Computed values

r2SCAN+U run on orthorhombic MgF2 (space group Pnma, No. 62), no spin finished: energy of formation = -3.79 eV per atom [experiment: MgF2 (P42/mnm): formation enthalpy = -1124 kJ/mol (298 K, experimental value from the JANAF tables)]
LDA run on SnSiGe2 (space group P-4m2) finished: energy of formation = 0.06 eV per atom
r2SCAN run on PdAu2Bi3 (space group P63mc) finished: energy of formation = -0.06 eV per atom
LDA run on BaGaSnH (space group P3m1) (remark: doubtful: it includes the strain energy of another functional's geometry) finished: energy of formation = -0.61 eV per atom
r2SCAN+rVV10 run on monoclinic Cu2ZrCl6 (space group C2/m, No. 12) finished: energy of formation = -1.48 eV per atom
MACE-MPA-0 (machine-learned potential) run on Ru2Ge3 (space group I4/mmm) finished: energy of formation = -0.08 eV per atom
r2SCAN run on orthorhombic Er3Pd2B14 (space group Cmmm, No. 65) finished: energy of formation = -0.51 eV per atom
r2SCAN+rVV10 run on YSI (space group Pmmn) finished: energy of formation = -2.08 eV per atom
r2SCAN+U run on monoclinic Na2WTcO6 (space group P2/c, No. 13) finished: energy of formation = -2.12 eV per atom
HSE06+D3 run on orthorhombic GaAlSnSb2 (space group Pnma, No. 62) finished: energy of formation = -0.12 eV per atom
r2SCAN run on Y5Ir2 (space group C2/c) finished: energy of formation = -0.69 eV per atom
rev-vdW-DF2 run on tetragonal IrSeI (space group P42/mmc, No. 131) finished: energy of formation = -0.11 eV per atom